Computed values

crystal	symmetry	system	method	remark	result	lab value
tetragonal TiTaSi₂P₂	P4mm, #99	-	r²SCAN	-	theoretical VBM–CBM gap 0.0 eV	-
triclinic C₂H₈AgN₂O₄Re	P1̄, #2	-	r²SCAN	-	bandgap (r2SCAN, SOC not included) 2.86 eV	-
As2SO6	P21212	holes	r2SCAN + spin-orbit coupling	-	maximum power factor divided by relaxation time at 300 K 5.8 ×10¹⁰ W/(m K² s); maximum power factor divided by relaxation time at 600 K 16 ×10¹⁰ W/(m K² s); maximum power factor divided by relaxation time at 900 K 23 ×10¹⁰ W/(m K² s)	-
orthorhombic WNiIr	Imm2, #44	-	r²SCAN	-	spectral reflectance R(λ) at 450 nm 58 %; spectral reflectance R(λ) at 550 nm 59 %; spectral reflectance R(λ) at 633 nm 61 %; spectral reflectance R(λ) at 650 nm 61 %	-
orthorhombic cadmium gallate	Pnma, #62	-	r²SCAN	-	ΔH_f -1.8 eV per atom	CdGa2O4 (Fd-3m): formation enthalpy -1356 kJ/mol (298 K, Kubaschewski's thermochemical tables)
Hf2PdN	R3m	-	PBEsol	-	wavenumber of the lowest-lying optical phonon at the Brillouin zone centre (negative if imaginary) 82.14 1/cm; basal-plane ρ_e-ph at 300 K 33.37 μΩ cm; ρ_c (phonon-limited, 300 K) 181.5 μΩ cm; dimensionless electron–phonon coupling λ_el-ph 0.436; 300 K electron mean free path 3.832 nm	-
triclinic C₁₀H₁₂Br₂CuN₄O₂	P1̄, #2	-	r2SCAN+rVV10	-	mean on-site interatomic force constant (IFC) for Cu 150 N/m; mean on-site interatomic force constant (IFC) for C 820 N/m; mean on-site interatomic force constant (IFC) for O 491 N/m; mean on-site interatomic force constant (IFC) for N 630 N/m; mean on-site interatomic force constant (IFC) for H 232 N/m; mean on-site interatomic force constant (IFC) for Br 59 N/m	-
fluorite-type strontium chloride	Fm3̄m, #225	-	revPBE	without LO-TO splitting	top zone-centre optical mode 161 1/cm	-
monoclinic ZnSnGeO₅	C2/c, #15	-	r²SCAN	-	atomic volume 13 Å^3/atom	-
rock-salt cadmium oxide	-	-	GW (G₀W₀@HSE06)	-	theoretical E_g (direct) 2.53 eV; quasiparticle weight at the valence band maximum 0.77; Z_CBM 0.84	smallest direct gap 2.28 eV
orthorhombic Y(CN₂)F	Cmcm, #63	300 K	r²SCAN	-	cutoff frequency for 50% of the phonon heat transport 90 1/cm; cutoff frequency for 90% of the phonon heat transport 242 1/cm	-
monoclinic La₄PTeS₂	P2/m, #10	-	r2SCAN+rVV10	-	plasma frequency ω_p 3.22 eV; v_F,rms 5.06 ×10⁵ m/s; ρλ 25.2 ×10⁻¹⁶ Ω m²; ħω_p,min 2.63 eV; largest intraband plasma frequency 3.52 eV; best-axis ρλ 21.8 ×10⁻¹⁶ Ω m²	-
SrMg2N2	P-3m1	Sr on Mg's site	r2SCAN with HSE06 band edges	-	(0/+) CTL above the VBM 0.43 eV; (0/+) CTL below the CBM 2.48 eV	-
tetragonal MnFeNi₄Ga₂	P4/mmm, #123	-	MACE-MPA-0 (machine-learned potential)	-	bulk modulus B_0 160 GPa	-
hexagonal LaFeCo₃B	P6/mmm, #191	-	r²SCAN	-	shortest Co–B distance 2.06 Å; shortest Fe–Co distance 2.47 Å; shortest La–Co distance 2.95 Å; shortest La–Fe distance 2.99 Å	-
ZrTiAsP	P63mc	-	r²SCAN	-	average Zr Bader charge 1.67 e; average Ti Bader charge 1.49 e; average As Bader charge -1.39 e; average P Bader charge -1.77 e	-
triclinic TaP₄S₅Cl₅	P1̄, #2	-	r2SCAN+rVV10	-	atomic volume 25 Å^3/atom	-
tetragonal Cs₂SrV₄O₁₂	P4/mmm, #123	-	r²SCAN	-	elastic modulus c11 98.3 GPa; elastic modulus c12 33.3 GPa; elastic modulus c13 33.4 GPa; elastic modulus c33 81.4 GPa; elastic modulus c44 22.4 GPa; elastic modulus c66 21.9 GPa	-
glassy 59.8ZnO–8.7In₂O₃–16.3SnO₂–15.2SiO₂ (mol%)	-	-	r2SCAN+rVV10	a learned potential made the glass	dens. 5.55 g/cc	-
orthorhombic Ni₆B₂P	Immm, #71	-	r²SCAN	-	plasma frequency ω_p 3.53 eV; v_F,rms 3.08 ×10⁵ m/s; ρλ 12.9 ×10⁻¹⁶ Ω m²; ħω_p,min 3.16 eV; largest intraband plasma frequency 3.84 eV; best-axis ρλ 10.9 ×10⁻¹⁶ Ω m²	-
V2CrCo3	Cmmm	-	r²SCAN	-	worst-axis ρ_0λ 20.3 ×10⁻¹⁶ Ω m²	-
monoclinic barium orthogermanate	P2₁/c, #14	missing barium atom, Wyckoff position 4e at (0.32, 0.66, 0.58)	r2SCAN with HSE06 band edges	-	ZPL of the conduction-band-to-defect transition (initial charge state -1) 4.21 eV; lattice relaxation energy for electron capture by the -1 charge state 1.31 eV; mean energy of the phonons coupled to electron capture by a center of charge -1 49 meV; lower bound on the electron–phonon coupling strength (Huang–Rhys S) for electron capture at defect charge -1 26.9; classical barrier for nonradiative electron capture in the -1 charge state 1.60 eV; free-to-bound emission peak (radiative electron capture, initial q = -1) 2.90 eV	-
ZrVSi	P4/nmm	-	HSE06	doubtful: it includes the strain energy of another functional's geometry	ΔH_f -0.9 eV per atom	-
orthorhombic C₄H₃N₃O₄Zn	Pca2₁, #29	-	r2SCAN+rVV10	-	elastic modulus c44 6.3 GPa; elastic modulus c55 5.0 GPa; elastic modulus c66 2.0 GPa	-